Simulation summary

crystal	space group	case	functional	remark	result	experiment
Mg3Pd3AgZn2	P-62m	-	r2SCAN meta-GGA	-	N(EF) 0.31 per eV per atom	-
Mg2BeF6	Pnma	-	r²SCAN+U	-	E_f -3.64 eV atom⁻¹	-
CaPa2Se6	C2/m	-	r²SCAN+rVV10 shifted to the HSE06 gap	-	n(589 nm) nearly ⊥ ab 2.68; refractive index at 589 nm for light polarized at 5° to a 3.01; nb(589 nm) 3.03	-
CaNi4O6	Cmcm	-	r²SCAN+U	metallic, and in good metals electrons carry most of the heat	B/G ratio 2.66; longitudinal wave velocity 6.69 km/s; shear sound velocity 3.35 km/s; average acoustic velocity 3.76 km/s; T_Debye 522 K; minimal lattice thermal conductivity (k_min) 1.6 W m-1 K-1	-
MgPtO3	R3c	for T = 300 K	r2SCAN meta-GGA	-	median mean free path of heat-carrying phonons 130 nm; v_median of heat-carrying phonons 3.3 km/s; thermal-conductivity-weighted median phonon lifetime 39 ps	-
Zn3Al2Te6	R3	electrons in the conduction band	HSE06 + SOC	-	maximum PF/τ at 300 K 41 ×10¹⁰ W/(m K² s); maximum PF/τ at 600 K 73 ×10¹⁰ W/(m K² s); maximum PF/τ at 900 K 100 ×10¹⁰ W/(m K² s)	-
WOF3	P2_12_12_1	for T = 300 K	r²SCAN+U	-	percentage ratio of third-order to harmonic forces under classical thermal sampling 18; four-phonon share of heat-carrying phonon scattering in per cent 16; percentage contribution of tunneling to thermal conductivity 10	-
Sc3Pt3Zn	Cmcm	-	r2SCAN meta-GGA	-	abs. cross section per particle volume (small sphere in water, 400–700 nm) 21 μm²/μm³; abs. cross section per particle volume (small sphere in water, 700–1350 nm) 4.9 μm²/μm³	-
PtNi2In	I-4m2	-	RPA@r²SCAN	-	E_f -0.27 eV atom⁻¹	-
Heusler FeCo2Ga	-	ε_[111] = +1.5%, uniaxial	CHGNet 0.3.0 (machine-learned potential)	-	energy difference ΔE with respect to the unstrained lattice 1.449 meV per atom; σ (uniaxial, tension positive) 2.562 GPa	-
SrZn(AsO4)(OH)	P212121	-	r2SCAN meta-GGA	signs depend on the cell's orientation	SHG coefficient d14 -0.18 pm/V	-
FeCo5	Cmmm	-	r2SCAN meta-GGA	-	CIE L* 83; colour parameter a* -2; yellowness (b*) 6; CIE 1976 a,b chroma 6	-
SrMn3(BO3)4	C2	-	r²SCAN+U shifted to the HSE06 gap	-	calculated absorption onset relative to the band gap 0.38 eV; direct absorption onset at α = 10 μm⁻¹ 1.33 eV; limiting efficiency of a 0.5-micrometre-thick solar cell based on the direct absorption spectrum 20.4 %	-
monoclinic LaTaO4	-	-	MS-PBEl	doubtful: it includes the strain energy of another functional's geometry	E_f -3.18 eV atom⁻¹	-
fergusonite LaNbO4	-	-	r2SCAN meta-GGA	-	absolute value of eQV_zz/h at the niobium nucleus 81.2 MHz; highest nuclear quadrupole resonance frequency of niobium 13.5 MHz	-
TaPtSi	Pnma	-	PET-OMat-S (machine-learned potential)	-	G_Hill 84.54 GPa; VRH-averaged elastic modulus E 224.7 GPa; Poisson's ratio from the Hill-averaged bulk and shear moduli 0.329; isotropic aggregate VP 4.764 km/s; aggregate shear-wave velocity VS 2.405 km/s; θD from elastic constants 323.4 K	Debye temperature 318 K (polycrystal, calorimetric, low-temperature specific heat)
Nb3MoO8 (001) surface	Cm	O termination above O and O	r2SCAN meta-GGA	-	WF 3.08 eV	-
Na3AgO2	Ibam	p-type transport	HSE06 + SOC	-	900 K Seebeck coefficient when doped to 1e+18 carriers per cubic centimeter 682 μV/K; 900 K Seebeck coefficient when doped to 1e+19 carriers per cubic centimeter 484 μV/K; 900 K Seebeck coefficient when doped to 1e+20 carriers per cubic centimeter 291 μV/K; 900 K Seebeck coefficient when doped to 1e+21 carriers per cubic centimeter 125 μV/K	-
C8H18N4O4	P2_1/c	-	r²SCAN+rVV10	-	volume 7.8 Å³ per atom	-
CaNiF6	R-3	-	HSE06 hybrid DFT	-	volume 13.6 Å³ per atom	-
Co6Ge2B	Amm2	-	r2SCAN meta-GGA	-	mean Bader effective charge QB of Co 0.09 e; mean Bader effective charge QB of Ge -0.08 e; mean Bader effective charge QB of B -0.38 e	-
Ca2Ni3RuAs4	P-4m2	-	r2SCAN meta-GGA	-	ρλ along the worst axis 47.9 ×10⁻¹⁶ Ω m²; transport spin polarization -9 %	-
La3FeO6	Cmc2_1	-	HSE06 hybrid DFT	-	size of the largest magnetic moment inside any iron atomic sphere 3.77 Bohr magnetons; size of the largest magnetic moment inside any oxygen atomic sphere 0.20 Bohr magnetons	-
ScIrPdGa	I-4m2	-	r2SCAN meta-GGA	-	ε2^inter(0.5 eV) 25; ε2^inter(0.75 eV) 22; ε2^inter(1 eV) 29; ε2^inter(1.25 eV) 27; ε2^inter(1.5 eV) 21; ε2^inter(2 eV) 15	-
HfMoS3Te	P3m1	0.5 GPa	MS-PBEl	-	density of states within about 0.2 eV of the Fermi energy 0.592 states/eV per atom	-
Ba2Pd6SnSb	C2/m	point defect Vac_Pd[0] (site 1 of 2), vs. pure elements, 30 atoms/cell	HSE06 hybrid DFT	doubtful: it includes the strain energy of another functional's geometry	E_f 0.90 eV	-
GeTeS glass (atomic ratio Ge:Te:S = 34:30:36)	-	-	r²SCAN+rVV10	a learned potential made the glass; this method failed its lab check; its conductivities tend to be low	thermal conductivity at 100 K from Allen-Feldman theory 0.131 W m-1 K-1; thermal conductivity at 150 K from Allen-Feldman theory 0.141 W m-1 K-1; thermal conductivity at 200 K from Allen-Feldman theory 0.145 W m-1 K-1; thermal conductivity at 250 K from Allen-Feldman theory 0.148 W m-1 K-1; thermal conductivity at 400 K from Allen-Feldman theory 0.151 W m-1 K-1; thermal conductivity at 500 K from Allen-Feldman theory 0.151 W m-1 K-1	-
terbium–InAlP2(001) interface	-	-	r²SCAN with HSE06 band edges	this method failed a lab check: a barrier's change between two contacts on one III–V crystal; this method failed a lab check: a barrier's change between two nitrides or other such compounds on Si or Ge; 4f levels left out	Schottky barrier Φn 0.82 eV; Schottky barrier Φp 1.41 eV	-
Pt3IrO8	P6_3mc	-	r2SCAN meta-GGA	-	K0 148 GPa	-
HgPb3S3Se	Pmmm	-	GGA-PBEsol	-	E_f -0.41 eV atom⁻¹	-
MnSeO4	Pnma	-	r²SCAN+U and HSE06	-	frequency of the highest polar LO mode 946 cm⁻¹	-
RbF	Pm-3m	-	r²SCAN shifted to the HSE06 gap	-	direct absorption onset at α = 10 μm⁻¹ 9.50 eV; optical absorption coefficient for vertical transitions at a wavelength of 589 nm 0.00 per μm; limiting efficiency of a 0.5-micrometre-thick solar cell based on the direct absorption spectrum 0.0 %	-